Calculated properties

As measured, Al2O3 (C2/m) has a volume of 9.37 Å³/atom (diffraction). According to r2SCAN+rVV10, theta-Al₂O₃ has a volume per atom of 9.3 A^3/atom.

At the DFT (PBEsol) level, Hf₅NbN₆ (C2/m) shows a volume per atom of 11.3 A^3/atom.

Experiment gives Cr3Pt (Pm-3n) a volume of 13.03 Å³/atom (diffraction). At the AM05 level, A15 Cr3Pt (Pm-3n) shows a volume per atom of 12.2 A^3/atom.

As measured, Rb2ZnBr4 (Pna21) has a volume of 35.64 Å³/atom (diffraction). At the r2SCAN+rVV10 level, Rb2ZnBr4 (Pnma) shows a volume per atom of 34.0 A^3/atom.

At the r2SCAN meta-GGA level, KBaBiPoO6 (P21/m) shows a volume per atom of 16.1 A^3/atom.

According to r2SCAN+rVV10, PaPuSe₄ (P4/mmm) has a volume per atom of 26.3 A^3/atom.

Experiment gives PtSi (Pnma) a volume of 14.79 Å³/atom (diffraction). According to MACE-MPA-0 (machine-learned potential), PtSi (Pmmn) (remark: doubtful: it relaxed to a cell whose proportions differ from the given one's by over 8%) has a volume per atom of 15.3 A^3/atom.

At the PET-OMat-S (machine-learned potential) level, Fe₂Ru₉Cu (P4/mmm) shows a volume per atom of 13.2 A^3/atom.

According to r2SCAN meta-GGA, ZrTiCo2Cu2In2 (P-4m2) has a volume per atom of 15.0 A^3/atom.

At the HSE06+D3 level, C₃N₂H₄I (C2/m) shows a volume per atom of 12.8 A^3/atom.

According to r2SCAN meta-GGA, BaPd₅ (P6/mmm) has a volume per atom of 19.4 A^3/atom.

Measurements on SnS (Pnma) find a volume of 24.19 Å³/atom (diffraction). According to rev-vdW-DF2, SnS (P2₁/m) has a volume per atom of 24.2 A^3/atom.